Computed values

At the PBEsol, harmonic level, Sn<sub>2</sub>Th (No. 63) (element: Sn) shows a ratio of upper to lower edge frequency of the lowest phonon band gap (PBEsol, 1 if no gap) of 1, an E<sub>ZPE</sub> from PBEsol phonons of 19.0 meV/atom, a PBEsol vibrational entropy S<sub>vib</sub> at 298 K of 132.9 J/(mol K), an average Sn vibrational frequency (PBEsol) of 106 cm-1, a PBEsol average force constant of tin of 86 N/m and a PBEsol rms displacement of Sn along one axis at 0 K of 0.0388 Å.
According to PBEsol, harmonic, BiCaO<sub>2</sub>Cl (No. 107) has a ratio of upper to lower edge frequency of the lowest phonon band gap (PBEsol, 1 if no gap) of 1.04, an E<sub>ZPE</sub> from PBEsol phonons of 45.4 meV/atom and a PBEsol vibrational entropy S<sub>vib</sub> at 298 K of 145.5 J/(mol K).
According to PET-OMAD-S (machine-learned potential), beta-SnTe has a linear CTE α<sub>avg</sub> (300 K) of 15.87 ppm/°C, an overall Grueneisen parameter (T = 300 K) of 1.568, a C<sub>p</sub> at 300 K of 50.30 J/(mol K) and a S_298.15 of 99.94 J/(mol K). Experiment gives SnTe (Fm-3m) a linear thermal expansion coefficient of 21 10⁻⁶/K (cubic, 270 K), a heat capacity of 51.5 J/(mol K) (298.15 K) and a standard entropy of 101.3 J/(mol K) (298 K).
According to PBEsol, quasi-harmonic to first order, at constant pressure, hexagonal ReB<sub>2</sub> has an isobaric heat capacity C<sub>p</sub> at 300 K (PBEsol) of 47.4 J/(mol K).